| compound | space group | case | method | remark | V/N [A^3/atom] | experiment |
|---|---|---|---|---|---|---|
| Mn3P | I-4 | -0.8% uniaxial strain along [001] | DFT (r2SCAN) | doubtful | 12.9 | unstrained Mn3P (I-4): volume = 12.13 Å³/atom (diffraction) |
| GaAuBrI3 | #1 | - | rev-vdW-DF2 | - | 36.7 | - |
| Ta | #191 | - | DFT (r2SCAN) | - | 18.6 | Ta (P-421m): volume = 18.34 Å³/atom (diffraction) |
| CsH2N | #8 | - | vdW-DF2 | - | 19.9 | - |
| Hg3Zn4Se3Te4 | #160 | +1% (0001) biaxial strain | SG4 | - | 28.5 | - |
| V2NbO6 | #1 | - | r2SCAN+U | - | 11.4 | - |
| AuCa2O2I | #166 | - | DFT-PBEsol | - | 20.9 | - |
| Mn4LaSr3O10 | #6 | - | r2SCAN+U | - | 12.9 | - |
| GaNiCoAs | #31 | treated as non-magnetic | DFT (r2SCAN) | - | 13.2 | - |
| VRuAg2 | P4/nmm | - | DFT (r2SCAN) | - | 15.4 | - |
| Cs2Cu2TiTe4 | C222 | - | r2SCAN+rVV10 | - | 31.9 | - |
| Cd3Zn2SSe4 | #44 | +0.75% (001) biaxial strain | DFT (r2SCAN) | - | 25.7 | - |
| HgCaKSb | #215 | - | DFT-PBEsol | - | 30.1 | - |
| Pd2CuAg3 | P-1 | - | DFT (r2SCAN) | - | 15.5 | - |
| Sc18Sn4N17 | P-3m1 | - | r2SCAN+rVV10 | - | 13.1 | - |
| Hg4Ti2Te3S | P-3m1 | - | DFT (r2SCAN) | - | 27.1 | - |